Simulation summary

| formula | space group | system | method | longitudinal wave velocity of the polycrystalline aggregate [km/s] | speed of sound (shear waves, polycrystal) [km/s] | Θ_D (elastic) [K] | observed |
|---|---|---|---|---|---|---|---|
| B2 MgAu | Pm-3m | - | PET-OMAD-S (machine-learned potential) | 3.464 | 1.726 | 223.2 | - |
| rock-salt SnTe | Fm-3m | - | DFT-PBEsol | 3.667 | 2.165 | 227.1 | longitudinal speed of sound = 3005 m/s, transverse speed of sound = 1750 m/s (ultrasonic pulse echo), Debye temperature = 170.5 K (NaCl type, 4.5e+20 carriers per cm³, from elastic constants) |
| rock-salt rubidium chloride | Fm-3m, No. 225 | - | DFT-PBEsol | 3.111 | 1.710 | 173.5 | longitudinal speed of sound = 3.07 km/s (298 K), transverse speed of sound = 1.653 km/s (rock salt, 300 K, Hill average of single-crystal elastic constants, ultrasonic pulse), Debye temperature = 169 K (NaCl structure, 298 K, from elastic constants) |
| wurtzite zinc sulfide | P6_3mc, No. 186 | -1% biaxial strain in the (0001) plane | DFT-PBEsol | 5.501 | 2.817 | 352.6 | unstrained ZnS (F-43m): transverse speed of sound = 2.78 km/s (from the shear modulus and density), Debye temperature = 339 K (calorimetric, low-temperature heat capacity); unstrained ZnS (phase not stated): longitudinal speed of sound = 5.47 km/s |